DFT results

* B1 zirconium(IV) carbide, +2.4% biaxial strain in the (110) plane, other dimensions held: rSCAN DOS within ~0.2 eV of EF 0.137 states/eV per atom
* PdGa (No. 198): optB88-vdW DOS within ~0.2 eV of EF 0.268 states/eV per atom
* CaZn2Sb2 (No. 164), -1.5% biaxial strain in the (0001) plane, other dimensions held: GGA-PBEsol DOS within ~0.2 eV of EF 0.037 states/eV per atom, elastic strain energy 4.566 meV atom⁻¹, average in-plane stress (tensile positive) -2.056 GPa
* D022 TiAl3 (I4/mmm): r²SCAN DOS within ~0.2 eV of EF 0.407 states/eV per atom, mean Fermi speed 4.972 10⁵ m/s, polarization-averaged intraband plasma energy 4.407 eV, free-carrier plasma energy in the ab plane 4.536 eV, ωp ∥ c 4.137 eV, product of resistivity and electron mean free path, averaged over directions 14.30 10⁻¹⁶ Ω m²
* CaAl2Ga2 (No. 164): AM05 DOS within ~0.2 eV of EF 0.471 states/eV per atom
* rhombohedral elemental antimony, at 2 GPa: r²SCAN (remark: doubtful) DOS within ~0.2 eV of EF 0.094 states/eV per atom
* Cu3Au-type PtCu3, +2.4% uniaxial strain along [001], other dimensions held: GGA-PBEsol DOS within ~0.2 eV of EF 0.454 states/eV per atom, mean Fermi speed 5.088 10⁵ m/s, polarization-averaged intraband plasma energy 6.518 eV, free-carrier plasma energy in the ab plane 6.567 eV, ωp ∥ c 6.418 eV, product of resistivity and electron mean free path, averaged over directions 8.715 10⁻¹⁶ Ω m²
* L12 LuAl3: DFT-LDA DOS within ~0.2 eV of EF 0.301 states/eV per atom, mean Fermi speed 8.117 10⁵ m/s, polarization-averaged intraband plasma energy 6.117 eV, product of resistivity and electron mean free path, averaged over directions 12.69 10⁻¹⁶ Ω m²
* Nb2WCN2 (No. 156): GGA-PBE DOS within ~0.2 eV of EF 0.190 states/eV per atom
* HfSTe, freestanding sheet, two layers, turned 180°, S over Hf: PBE+D3(BJ) DOS within ~0.2 eV of EF 0.225 states/eV per atom, bilayer E_bind per unit area 0.397 J/m²
* NbMoN2 (No. 25), on the lattice of WMoN2: GGA-PBE DOS within ~0.2 eV of EF 0.380 states/eV per atom, mean Fermi speed 4.829 10⁵ m/s
* δ-TiH2 (Fm-3m), at 4.5 GPa: GGA-PBE DOS within ~0.2 eV of EF 0.567 states/eV per atom, mean Fermi speed 1.932 10⁵ m/s
* Heusler MgNi2Sn: r²SCAN+SOC DOS within ~0.2 eV of EF 0.478 states/eV per atom, mean Fermi speed 6.692 10⁵ m/s
* NbMoSi4 (No. 65): DFT-LDA DOS within ~0.2 eV of EF 0.289 states/eV per atom
* yttrium monoselenide (No. 225), on the lattice of YS: r²SCAN DOS within ~0.2 eV of EF 0.417 states/eV per atom, mean Fermi speed 9.811 10⁵ m/s
* ordered Zr0.5Ti0.5Si(010) slab (No. 26), 10.3 Å film: DFT-LDA DOS within ~0.2 eV of EF 0.734 states/eV per atom
* TiMoCu2 (No. 99): r²SCAN DOS within ~0.2 eV of EF 0.984 states/eV per atom, mean Fermi speed 2.194 10⁵ m/s, polarization-averaged intraband plasma energy 3.430 eV, free-carrier plasma energy in the ab plane 3.576 eV, ωp ∥ c 3.118 eV, product of resistivity and electron mean free path, averaged over directions 11.96 10⁻¹⁶ Ω m²
* hexagonal nickel monoselenide (No. 194): DFT-LDA DOS within ~0.2 eV of EF 0.628 states/eV per atom, mean Fermi speed 4.212 10⁵ m/s
* CrB-type calcium monosilicide, at 4 GPa: GGA-PBEsol DOS within ~0.2 eV of EF 0.457 states/eV per atom, polarization-averaged intraband plasma energy 3.095 eV, product of resistivity and electron mean free path, averaged over directions 22.79 10⁻¹⁶ Ω m²
* Zr3Sn (No. 223), on the lattice of Nb3Sn: GGA-PBEsol DOS within ~0.2 eV of EF 1.212 states/eV per atom
* SrTl (No. 221): GGA-PBEsol DOS within ~0.2 eV of EF 0.562 states/eV per atom, mean Fermi speed 7.795 10⁵ m/s, arithmetic mean of the Voigt and Reuss shear moduli 17.83 GPa, VRH Young's modulus 44.76 GPa, single-crystal elastic constant C11 43.24 GPa, single-crystal elastic constant C12 24.07 GPa
* elemental potassium (No. 229), at 4 GPa: DFT-LDA DOS within ~0.2 eV of EF 0.708 states/eV per atom, mean Fermi speed 7.416 10⁵ m/s
* Hf2CuAl (No. 123): GGA-PBE DOS within ~0.2 eV of EF 0.616 states/eV per atom, mean Fermi speed 3.907 10⁵ m/s
* TiNbO4 (I-4m2), (100) surface, 3.9 Å film: BLYP DOS within ~0.2 eV of EF 0.389 states/eV per atom
* cubic zirconium(III) nitride, -2.25% biaxial strain in the (001) plane: GGA-PBE DOS within ~0.2 eV of EF 0.325 states/eV per atom, mean Fermi speed 10.18 10⁵ m/s, polarization-averaged intraband plasma energy 8.974 eV, free-carrier plasma energy in the ab plane 9.086 eV, ωp ∥ c 8.746 eV, product of resistivity and electron mean free path, averaged over directions 6.516 10⁻¹⁶ Ω m² [lab value: ZrN (Fm-3m): plasma energy = 8.08 eV (film, Drude-Lorentz fit to a published dielectric function), plasma energy = 7.66 eV (film, 295 K, Drude-Lorentz fit to published optical spectra)]
* beta-elemental tin, +1.6% biaxial strain in the (001) plane: GGA-PBE DOS within ~0.2 eV of EF 0.477 states/eV per atom, mean Fermi speed 12.96 10⁵ m/s
* hcp rhenium, +1.2% biaxial strain in the (0001) plane: GGA-PBEsol DOS within ~0.2 eV of EF 0.849 states/eV per atom, polarization-averaged intraband plasma energy 7.484 eV, free-carrier plasma energy in the ab plane 6.897 eV, ωp ∥ c 8.538 eV, product of resistivity and electron mean free path, averaged over directions 5.780 10⁻¹⁶ Ω m², ρλ perpendicular to the c-axis 6.683 10⁻¹⁶ Ω m²
* Heusler LiAg2Sn: LAK DOS within ~0.2 eV of EF 0.248 states/eV per atom, mean Fermi speed 11.46 10⁵ m/s
* 4H-metallic silver, -1.5% biaxial strain in the (0001) plane: SCC-DFTB (tight binding) DOS within ~0.2 eV of EF 0.332 states/eV per atom, mean Fermi speed 11.76 10⁵ m/s, elastic strain energy 4.044 meV atom⁻¹, average in-plane stress (tensile positive) -2.572 GPa
* CsCl-type MgLa: r²SCAN DOS within ~0.2 eV of EF 1.014 states/eV per atom, mean Fermi speed 3.489 10⁵ m/s, arithmetic mean of the Voigt and Reuss shear moduli 20.38 GPa, VRH Young's modulus 51.01 GPa, single-crystal elastic constant C11 45.04 GPa, single-crystal elastic constant C12 28.82 GPa
* beryllium (No. 194): GGA-PBEsol DOS within ~0.2 eV of EF 0.059 states/eV per atom, polarization-averaged intraband plasma energy 5.652 eV, free-carrier plasma energy in the ab plane 6.045 eV, ωp ∥ c 4.771 eV, product of resistivity and electron mean free path, averaged over directions 19.43 10⁻¹⁶ Ω m², ρλ perpendicular to the c-axis 17.45 10⁻¹⁶ Ω m²
* Hf2Ge (No. 140), at 3 GPa: GGA-PBE DOS within ~0.2 eV of EF 0.383 states/eV per atom